According to PBE+D3(BJ), Ga2Al2SiGeO10 (P1) (remark: doubtful: it includes the strain energy of another functional's geometry) has a ΔEf of -2.38 eV/atom.

At the DFT (r2SCAN) level, Y2Cu (Pnma, orthorhombic) shows a volume per atom of 24.8 Å³ per atom.

At the DFT (r2SCAN) level, PdSe (P6_3/mmc, hexagonal) shows a volume per atom of 18.4 Å³ per atom. Experimentally, PdSe (P42/mbc) has a volume of 19.50 Å³/atom (153 K, diffraction).

According to DFT (r2SCAN), Y4S5 (I4/m, tetragonal) has a crystal density of 4.10 g cm⁻³, an energy relative to competing phases of 7 meV/atom, a cohesive energy Ec of 5.84 eV/atom and a density of states at the Fermi energy of 0.32 per eV per atom.

At the DFT (r2SCAN) level, BiAl2AsO6 (R3, rhombohedral) shows a volume per atom of 13.6 Å³ per atom.

According to DFT (r2SCAN), BaAuSi (P6_3/mmc, hexagonal) has a crystal density of 7.38 g cm⁻³, an energy relative to competing phases of 49 meV/atom, a cohesive energy Ec of 4.04 eV/atom and a density of states at the Fermi energy of 0.68 per eV per atom.

At the DFT (r2SCAN) level, YRu2RhB2 (Cmmm, orthorhombic) shows a volume per atom of 13.1 Å³ per atom.

At the PBEsol with the coupling to phonons level, ZrRh6Si4 (P-6m2, hexagonal) shows a γ of 11.23 mJ/(mol K²).

At the PBE+U level, MnTcO3 (R3c) shows a largest atomic magnetic moment of 4.13 μB and a Js of 0.00 T.

According to r2SCAN+rVV10, Pd2SCl2 (I41/amd) has a ΔEf of -0.52 eV/atom.

At the MACE-MPA-0 (machine-learned potential) level, Ba2MnSnO6 (P-3m1) shows an elastic constant C11 of 121.6 GPa, an elastic constant C12 of 40.64 GPa, an elastic constant C13 of 17.58 GPa, an elastic constant C33 of 195.9 GPa and an elastic constant C44 of -0.55 GPa.

At the r2SCAN+rVV10 level, BeHF (Cmcm, orthorhombic) shows an area-normalized exfoliation energy of 8.9 meV/Å².

According to DFT (r2SCAN), CaPtH2 (P4/mmm) has a volume per atom of 12.0 Å³ per atom.

According to r2SCAN+U, Na4CuMn5O10 (P-1, triclinic) has a crystal density of 4.59 g cm⁻³ and an energy relative to competing phases of 45 meV/atom.

According to DFT-PBEsol, β-MoB2 (under biaxial strain of +1% in the (0001) plane) has a cell length a of 3.030 Å, a c of 20.70 Å, a crystal density of 7.118 g cm⁻³, a mean nearest-neighbour distance of 1.940 Å, a min. Mo–1NN distance of 2.209 Å and a distance from Mo to its farthest first-shell neighbor of 2.357 Å. Measurements on unstrained MoB2 (R-3m) find a = 3.012, c = 20.94 Å (powder XRD). Measurements on unstrained MoB2 (rhomb, R-3m) find a density of 7.12 g/cm³.

According to hybrid DFT (HSE06), BaAu2Se2 (C2/c, monoclinic) has a calculated direct band gap of 2.35 eV.

At the DFT (r2SCAN) level, Zr2PdIn8 (P4/mmm, tetragonal) (spin-unpolarized) shows a modulus of rigidity of 26 GPa and a Young's modulus of 70 GPa.

At the DFT (r2SCAN) level, RuOF3 (Cc, monoclinic) shows a crystal density of 4.39 g cm⁻³, an energy relative to competing phases of 111 meV/atom and a cohesive energy Ec of 3.95 eV/atom.

According to r2SCAN+D4, GaTeCl (P1) has a magnetic moment per atom of 0.00 Bohr magnetons per atom.

According to DFT (r2SCAN), CsReH7 (P4/mmm, tetragonal) has a partial charge on hydrogen from Bader analysis of -0.28 e.

At the DFT-PBEsol level, LuZrCN (P4/mmm, tetragonal) shows an electrical resistivity of a square nanowire 8 nm wide at room temperature of 37.0 micro-ohm cm.

At the DFT (r2SCAN) level, TlLuF6 (P2_1/m, monoclinic) shows a volume per atom of 12.1 Å³ per atom.

According to DFT (r2SCAN), NiCoF4 (P2_1/c, monoclinic) has a largest atomic magnetic moment of 2.61 μB and a Js of 0.00 T.

At the PET-OMAD-S (machine-learned potential) level, Ga2NP (R3m, rhombohedral) shows an incompressibility of 108 GPa.